At the r²SCAN level, Sc4SnC2S (P-6m2) shows a CIELAB lightness of 73, a CIELAB red-green coordinate a* of -1, a b* value of 10 and a CIE 1976 a,b chroma of 10. At the HSE06 level, oxygen incorporated on the carbon sublattice next to oxygen incorporated on the carbon sublattice (O_C–O_C) in 3C-SiC shows a spin magnetic moment in the +4 charge state of 0 Bohr magnetons and a spin magnetic moment in the +2 charge state of 0 Bohr magnetons. According to r2SCAN + spin-orbit coupling, antifluorite Li2S (Fm-3m) has a r2SCAN band gap with spin-orbit coupling of 3.85 eV. According to r2SCAN with HSE06's shift, amorphous Sb55Ge10Te26Se9 (remark: a learned potential made the glass) has a refractive index at 1550 nm of 5.352. According to r2SCAN+rVV10, SiSe2 (P21/c) (at 600 K) has a median group velocity vg of the heat carriers in the most thermally resistive direction of 1.0 km s⁻¹ and a median lifetime of the phonons responsible for heat conduction along the hardest heat-flow direction of 8.8 ps. According to r2SCAN + spin-orbit coupling, NbMnRuAl (F-43m) has a magnetic anisotropy constant K of -0.42 MJ/m³ and a magnetocrystalline anisotropy (MCA) of -0.16 meV per magnetic atom. According to r2SCAN+rVV10 with HSE06 band edges, Im-3m Ra(110) on Pm-3m BaSnO3(110) (remark: this method failed a lab check: a barrier's change between two metals on one substrate) has an Ec − EF at the interface of -0.842 eV and an EF − Ev at the interface of 3.43 eV. According to r²SCAN, ScNb2Ru5B2 (Cmmm) has a Sc 3d orbital occupancy per atom of 1.7, an occupied Sc 3d band center relative to the Fermi level of -2.05 eV, a Nb 4d orbital occupancy per atom of 4.0, an occupied Nb 4d band center relative to the Fermi level of -2.85 eV, a Ru 4d orbital occupancy per atom of 7.2 and an occupied Ru 4d band center relative to the Fermi level of -2.73 eV. At the HSE06 + spin-orbit coupling level, the GaSb0.125P0.875/AlP0.125As0.875 interface, (001) orientation, at the in-plane lattice constant of GaAs shows an electron barrier from GaSb0.125P0.875 into AlP0.125As0.875 of -0.0886 eV, a hole barrier from GaSb0.125P0.875 into AlP0.125As0.875 of 0.560 eV, a calculated band gap Eg of GaSb0.125P0.875 of 1.50 eV and a calculated band gap Eg of AlP0.125As0.875 of 1.97 eV. According to r²SCAN, ScGeSbO6 (P4_2nm) has an energy above hull (E_hull) of 48 meV/atom, a cohesive energy of the solid of 5.33 eV atom⁻¹, a ρ of 5.67 g/cm3 and a ΔHf (incl. SOC) of -2.269 eV atom⁻¹. According to r2SCAN with HSE06 band edges, chlorine incorporated on the oxygen sublattice (Cl_O) in ZnMo2O7 (P2_1) (2a site at x = 0.25, y = 0.79, z = 0.41, growth conditions giving the lowest defect formation energy) has a midgap formation energy of 1.03 eV. At the r²SCAN level, Sc2HfPd3 (Cmmm) shows an ε2^inter(3 eV) of 4.7 and an ε2^inter(5 eV) of 14. According to r²SCAN, Zn2Al2S5 (P2_1) (absolute temperature 300 K) has a force from third-order IFCs as % of that from second-order IFCs at classical thermal displacements of 18, a % of heat-carrying phonon scattering from 4ph processes of 7 and a coherence contribution to lattice thermal conductivity in percent of 1. According to r2SCAN+rVV10, FrCrP2S7 (C2) has a principal component of the electric field gradient at the francium site of 16.6 ×10²¹ V/m², an electric field gradient asymmetry η at the francium nucleus of 0.57, a principal component of the electric field gradient at the chromium site of -0.54 ×10²¹ V/m², an electric field gradient asymmetry η at the chromium nucleus of 0.48, a magnitude of the Cr quadrupole coupling constant of 1.97 MHz and a highest Cr NQR frequency of 1.02 MHz. According to r2SCAN+rVV10, Ga2ZrF6 (C2/m) has an energy per unit area required to peel a layer from the bulk of 15.9 meV/Å², a per-atom exfoliation energy of 47 meV/atom, a monolayer E_vac − E_VBM of 6.62 eV, a monolayer electron affinity χ of 2.23 eV and a layer thickness between outermost atomic planes of 5.00 Å. According to PBE0, Ag2YGaSe4 (I-4) has a min. optical phonon freq. at Γ (imag. as negative) of 27.38 cm-1. According to SOGGA11, RhMn (Pm-3m) (same cell size and shape as RhGa) (remark: without LO-TO splitting) has a highest-frequency Γ mode without LO–TO splitting of 210 cm-1. According to HSE06, Zr2PbB (R-3m) (same cell size and shape as Zr2GaB) (remark: doubtful) has a mean Fermi velocity ⟨vF⟩ of 6.629 10⁵ m/s. According to r²SCAN, ZnIn2GeN4 (I-42m) has a r.m.s. amplitude of thermal vibration of Zn along the c-axis at T = 298 K of 0.078 Å, a root mean square atomic displacement (Zn, ⊥ c, 298 K) of 0.076 Å, a r.m.s. amplitude of thermal vibration of In along the c-axis at T = 298 K of 0.068 Å, a root mean square atomic displacement (In, ⊥ c, 298 K) of 0.067 Å, a r.m.s. amplitude of thermal vibration of Ge along the c-axis at T = 298 K of 0.057 Å and a root mean square atomic displacement (Ge, ⊥ c, 298 K) of 0.060 Å. According to r²SCAN, LaPdZn (Pnma) has a cell volume per atom of 21.5 Å^3/atom. At the r2SCAN+U+rVV10 level, LiTlFe2Cl8 (C2/m) shows an energy offset ΔE to the next same-spin valence band of 0.01 eV. According to r2SCAN+U, NiCr2GeO6 (R3) has a magnitude of the Ge quadrupole coupling constant of 8.60 MHz and a highest Ge NQR frequency of 1.43 MHz. Measurements on bulk NaOsO3 (Pnma) find a band gap of 0.1 eV (extrapolated to 0 K, by optical conductivity). According to HSEsol+SOC, the (100) surface of NaOsO3 (Pnma) (5.4 Å film) (remark: doubtful) has a calculated electronic band gap of 0.24 eV. According to r2SCAN+rVV10, AgNI (P2_1/c) has an energy above hull (E_hull) of 23 meV/atom, a cohesive energy of the solid of 3.31 eV atom⁻¹, a ρ of 4.86 g/cm3 and a ΔHf (incl. SOC) of -0.164 eV atom⁻¹. At the r²SCAN level, SrScMgPt2 (I-4m2) shows a principal component of the electric field gradient at the strontium site of 4.94 ×10²¹ V/m², an electric field gradient asymmetry η at the strontium nucleus of 0.00, a magnitude of the Sr quadrupole coupling constant of 36.5 MHz, a highest Sr NQR frequency of 6.08 MHz, a principal component of the electric field gradient at the scandium site of 1.96 ×10²¹ V/m² and an electric field gradient asymmetry η at the scandium nucleus of 0.00. According to r²SCAN, La8NiAu2 (C2/m) has a shear modulus μ of 14.0 GPa, an E of 37.3 GPa, a Poisson ratio of 0.33, a ρ of 7.86 g/cm3, a K of 37.3 GPa and a universal anisotropic index of 1.3. According to HSE06, CsZnBP2O8 (P-1) has a calculated minimum vertical gap between the valence and conduction bands of 7.08 eV and a calculated band gap including spin-orbit coupling of 7.02 eV. According to r²SCAN, MnIn2SbO8 (Cmmm) has a Curie transition temperature of 99 K, a mean-field critical temperature of 130 K, a θCW of 130 K and an energy span of the magnon dispersion of 54 meV. At the HSE06+BSE level, Ca4ZnO5 (I4) (+1.5% (001) biaxial strain, out-of-plane dimension fixed) shows a BSE refractive index at 589 nm of 2.064. According to r²SCAN, NaTiNbSe4 (Cm) has a magnetic moment of 0.00 μ_B/atom. At the r2SCAN+rVV10 level, C16H12N2O5Zn (P21) shows a formation enthalpy of -0.33 eV atom⁻¹. According to HSE06 + spin-orbit coupling, free holes in LaAgOS (P4/nmm) has a (S²σ/τ)_max at room temperature of 9.5 ×10¹⁰ W/(m K² s), a (S²σ/τ)_max at T = 600 K of 23 ×10¹⁰ W/(m K² s) and a (S²σ/τ)_max at T = 900 K of 35 ×10¹⁰ W/(m K² s).